| crystal | space group | system | method | remark | result | lab value |
|---|---|---|---|---|---|---|
| Im-3m W(111) on C2/c CaGa4O7(20-1) | - | - | r2SCAN+rVV10 with HSE06 band edges | this method failed a lab check: a barrier's change between two metals on one substrate | electron injection barrier 0.618 eV; hole injection barrier 3.87 eV | - |
| monoclinic AgSb$_2$Se$_4$ | C2/m, #12 | - | r2SCAN+rVV10 | - | average Ag Bader charge 0.40 e; average Sb Bader charge 1.02 e; average Se Bader charge -0.61 e | - |
| chalcopyrite silver gallium selenide | - | electron carriers | HSE06 with spin–orbit coupling | - | Seebeck coefficient S at T = 600 K and doping concentration 1e+18 cm⁻³ -319 uV/K; Seebeck coefficient S at T = 600 K and doping concentration 1e+19 cm⁻³ -143 uV/K; Seebeck coefficient S at T = 600 K and doping concentration 1e+20 cm⁻³ -44 uV/K | - |
| Ta36HgSi17C18 | P-6m2 | - | r²SCAN | - | calculated E$_{gap}$ 0.0 eV | - |
| monoclinic ZnAu$_2$F$_8$ | P2$_1$/c, #14 | native F interstitial, in the growth regime where the defect forms most readily | r2SCAN with HSE06 band edges | - | defect formation energy at mid-gap 1.83 eV | - |
| non-crystalline ZrTiBiO$_x$ (Zr:Ti:Bi = 50:33:17) | - | - | r2SCAN+rVV10 | a learned potential made the glass | dens. 5.758 g/cc; E-modulus 112 GPa; mean number of nearest neighbours around a cation 6.17; average bond length d$_{avg}$ 2.113 angstrom; per-atom formation energy -3.20 eV atom⁻¹ | - |
| monoclinic MnOsSi$_2$ | P2$_1$, #4 | 12 GPa | DFT-LDA | - | density of electronic states g(E) within roughly 0.2 eV on either side of the Fermi level 0.748 states/eV per atom; highest spin moment of any atom 0.000 μB | - |
| triclinic C$_{18}$H$_{14}$BrN | P1, #1 | - | r2SCAN+rVV10 | - | energy above the hull (EAH) 265 meV/atom; cohesive energy 5.16 eV atom⁻¹; crystallographic density D$_x$ 1.53 g/cc | - |
| tetragonal palladium(II) selenide | P4$_2$/mbc, #135 | interstitial H atom, in the growth regime where the defect forms most readily | r2SCAN with HSE06 band edges | - | defect formation energy at mid-gap 0.46 eV | - |
| rhombohedral CaV$_2$O$_4$ | R3m, #160 | - | r2SCAN+U | - | Bader volume averaged over Ca sites 11.8 Å³; Bader volume averaged over V sites 8.8 Å³; Bader volume averaged over O sites 13.8 Å³ | - |
| cubic MgZrIrIn | F$\bar{4}$3m, #216 | Ge incorporated on the In sublattice, in the growth regime where the defect forms most readily | r2SCAN with HSE06 band edges | - | defect formation energy at mid-gap 0.90 eV | - |
| monoclinic AgIr(SO$_4$)$_2$ | C2/m, #12 | O vacancy, Wyckoff 4i, x = 0.29, y = 0, z = 0.89, growth conditions giving the defect its lowest formation energy | r2SCAN with HSE06 band edges | further charges may be stable | defect formation energy at mid-gap 0.83 eV | - |
| Pd(111) on Sr-terminated SrHfO$_3$(010) (orthorhombic perovskite structure) | - | - | r2SCAN+rVV10 with HSE06 band edges | - | electron injection barrier 3.14 eV | - |
| SrCrP2O7 | P21/c | (100) surface, ending in Sr over O | r2SCAN+U | - | surface formation energy 0.6 J/m2 | - |
| CrB-type BaPb | Cmcm | - | DFT-LDA | - | crystallographic density D$_x$ 7.44 g/cc; formation energy with respect to competing phases -33 meV/atom; density of states at the Fermi energy 0.37 per eV per atom | - |
| monoclinic BaAl$_2$SnS$_6$ | C2/c, #15 | - | r2SCAN+rVV10 | - | average Ba Bader charge 1.51 e; average Al Bader charge 2.35 e; average Sn Bader charge 1.69 e; average S Bader charge -1.32 e | - |
| Sr2RhAuAl4 | Amm2 | - | r²SCAN | - | Im ε$_{inter}$ at ħω = 0.5 eV 70; Im ε$_{inter}$ at ħω = 0.75 eV 48; Im ε$_{inter}$ at ħω = 1 eV 25; Im ε$_{inter}$ at ħω = 1.25 eV 21; Im ε$_{inter}$ at ħω = 1.5 eV 15; Im ε$_{inter}$ at ħω = 2 eV 9.3 | - |
| B1 potassium bromide | - | - | HSE | - | volume per atom 37 Å³/atom | volume 35.69 Å³/atom (diffraction) |
| non-crystalline TiNbO$_x$ (Ti:Nb = 53:47) | - | - | r2SCAN with HSE06's shift | a learned potential made the glass | calculated Tauc-plot optical bandgap 4.038 eV; index of refraction at 633 nm 2.328 | - |
| tetragonal Nb$_2$Mn | P4$_2$/mnm, #136 | (100) face | r²SCAN | - | surface formation energy 2.4 J/m2 | - |
| monoclinic Sr$_2$AlGeRu$_2$O$_{10}$ | Pc, #7 | - | r2SCAN+U | - | site magnetic moment (max.) 1.47 μB; magnetisation μ$_{0M}$ 0.06 T; lowest energy among non-FM spin configurations, referenced to FM -96 meV per magnetic atom | - |
| monoclinic TlGaS2 | C2/c | - | r2SCAN+rVV10 | - | shortest Ga–S distance 2.27 angstrom; shortest Tl–S distance 3.23 angstrom | - |
| Ba2CuTe2F2 | P-4m2 | - | r2SCAN+rVV10 | - | shear elastic modulus 24.2 GPa; E-modulus 62.3 GPa; Poisson's ratio (μ) 0.29; crystallographic density D$_x$ 6.01 g/cc; bulk modulus (K) 46.9 GPa; A$_U$ 1.2 | - |
| F-43m ZnSe(100) on P-4m2 Ga2AsP(001) [zincblende (100)], fit 4 | - | - | r2SCAN+rVV10 | - | closest atomic contact across the interface 2.31 angstrom | - |